## Ba2BiO2(AsO4) (Cmc21, orthorhombic)
GGA-PBEsol results
magnetization M: 0.00 Bohr magnetons per atom

## LiMgSCl (P4/nmm, tetragonal)
r²SCAN results
magnetization M: 0.00 Bohr magnetons per atom

## FeSeBr (Pmn21, orthorhombic)
r²SCAN+rVV10 results
ΔHf: -0.45 eV/atom

## β-germanium(IV) nitride
HSE results
calculated smallest direct band-gap energy Eg,dir: 3.70 eV

## Tl2SnTe2 (thallium tin telluride) (P1, triclinic), no spin
r²SCAN+rVV10 results
ρ_calc: 7.82 g/cm3
cohesive energy Ec: 2.93 eV/atom

## BH2 (boron dihydride) (I41, tetragonal)
r²SCAN+rVV10 results
calculated smallest direct band-gap energy Eg,dir: 4.96 eV

## ZnSe (zinc(II) selenide), on the lattice of ZnS
GGA-PBEsol results
average distance from each atom to its closest neighbor: 2.317 Å
average distance from the Se site to its 4 nearest neighbors: 2.317 Å

## matlockite-type dysprosium oxide chloride
r²SCAN results
remark: 4f moments left out
magnetization M: 0.00 Bohr magnetons per atom
measured: saturation moment per atom = 3.067 μB (tetragonal PbFCl-type, single crystal, in a saturating field, along a, 2 K, magnetometry)

## Ca2BeI6 (calcium beryllium iodide) (Cm, monoclinic)
r²SCAN+rVV10 results
magnetization M: 0.00 Bohr magnetons per atom

## KLaO2 (potassium lanthanum oxide) (R-3m, rhombohedral)
G0W0 from r²SCAN, before the exciton results
one-shot GW bandgap before subtracting the exciton binding energy: 5.85 eV

## CaC2 (calcium acetylide) (I4/mmm, tetragonal)
GGA-PBEsol results
lowest zone-center optical phonon frequency (negative if imaginary): 234.0 cm^-1

## B2 lead(II) telluride
r²SCAN+rVV10, from the optical spectrum results
Drude plasma frequency: 4.39 eV

## Cs3Co2O5 (cesium cobalt oxide) (P1, triclinic)
r²SCAN+U results
maximum atomic magnetic moment μ_max: 2.89 Bohr magnetons
volume magnetization μ0M: 0.06 T
E(lowest non-FM order) − E(FM): -242 meV per magnetic atom

## PtAgCu2 (I-4m2)
GGA-PBE results
density of states within about 0.2 eV of the Fermi energy: 0.339 states/eV per atom
mean Fermi velocity ⟨vF⟩: 8.006 10⁵ m/s

## UTa2Nb2 intermetallic (R-3m, rhombohedral)
r²SCAN results
maximum atomic magnetic moment μ_max: 1.31 Bohr magnetons
volume magnetization μ0M: 0.21 T
absolute value of the spin polarization at EF: 20 %
E(lowest non-FM order) − E(FM): 16 meV per magnetic atom

## La2TeS2 (P-3m1, trigonal)
r²SCAN+rVV10 results
magnetization M: 0.00 Bohr magnetons per atom